| crystal | space group | case | method | remark | highest optical phonon frequency at Γ [cm⁻¹] | observed |
|---|---|---|---|---|---|---|
| InSbS<sub>2</sub> | C2/m, No. 12 | - | PET-MAD-S 1.6 (machine-learned potential) | without LO-TO splitting | 335 | - |
| Ca6Bi3IBr2 | C2/m | - | SevenNet-l3i5 (machine-learned potential) | without LO-TO splitting | 187 | - |
| SrGaIrO<sub>5</sub> | C2/c, No. 15 | - | r2SCAN | without LO-TO splitting | 767 | - |
| AuCu<sub>5</sub> | P-62m, No. 189 | fixed AuZn<sub>5</sub> cell | PBEsol | without LO-TO splitting | 161 | - |
| Be<sub>2</sub>Hg<sub>2</sub>STe<sub>3</sub> | Pmm2, No. 25 | -1% biaxial strain parallel to (001) | vdW-DF2 | without LO-TO splitting | 447 | - |
| arsenic sulfoiodide (AsSI) | P2<sub>1</sub>/m, No. 11 | - | r2SCAN+D3(BJ) | without LO-TO splitting | 344 | - |
| wurtzite aluminum phosphide | P6<sub>3</sub>mc, No. 186 | - | r2SCAN | without LO-TO splitting | 439 | - |
| LaYMo<sub>2</sub>O<sub>8</sub> | I-4, No. 82 | - | r2SCAN+U | has imaginary modes; without LO-TO splitting | 813 | - |
| NiZr<sub>2</sub>S<sub>4</sub> | Cm, No. 8 | - | r2SCAN | without LO-TO splitting | 374 | - |
| BaLaAlO<sub>4</sub> | P2<sub>1</sub>2<sub>1</sub>2<sub>1</sub>, No. 19 | - | r2SCAN | without LO-TO splitting | 792 | - |
| Ag2MoO4 | Fd-3m | - | r2SCAN | without LO-TO splitting | 863 | highest zone-centre phonon 872 cm⁻¹ (powder, 295 K, micro-Raman) |
| Cu<sub>2</sub>GaBTe<sub>4</sub> | I-4, No. 82 | - | r2SCAN | without LO-TO splitting | 481 | - |
| Cs2VMnF6 | Fm-3m | on the lattice of Rb2VMnF6 | HSE06 | without LO-TO splitting | 483 | - |
| Cu<sub>5</sub>Ge | C2/m, No. 12 | - | HSE06 | without LO-TO splitting | 221 | - |
| AgBS<sub>2</sub> | I-42d, No. 122 | - | r2SCAN | without LO-TO splitting | 647 | - |
| Ga4AlBAs6 | P3m1 | - | GFN1-xTB (tight binding) | without LO-TO splitting | 587 | - |
| MoW<sub>3</sub> | Immm, No. 71 | +2% biaxial strain in (010), no Poisson relaxation | EAM (force field) | without LO-TO splitting | 236 | - |
| BeCd3S2Se2 | R3m | +1% biaxial strain in the (10-10) plane, other dimensions held | PBEsol | without LO-TO splitting | 575 | - |
| NiTa<sub>2</sub>F<sub>12</sub> | P-1, No. 2 | - | r2SCAN+U+rVV10 | without LO-TO splitting | 738 | - |
| stannite-type Ag₂ZnGeS₄ | - | - | PET-OMat-S (machine-learned potential) | without LO-TO splitting | 350 | - |
| Ag<sub>2</sub>ZnSiSe<sub>4</sub> | I-42m, No. 121 | fixed Ag<sub>2</sub>ZnSiS<sub>4</sub> cell | r2SCAN | without LO-TO splitting | 480 | - |
| TaIrTiAl | F-43m, No. 216 | - | MACE-MPA-0 (machine-learned potential) | not the ground state; without LO-TO splitting | 287 | - |
| B1 indium nitride | - | +4.5% shear, axes [110] and [001] | HSE06 | without LO-TO splitting | 280 | InN (F-43m): highest zone-centre phonon 457 cm⁻¹ (film, Raman scattering) |
| LaCrO4(OH) | P21/c | - | r2SCAN | without LO-TO splitting | 3719 | - |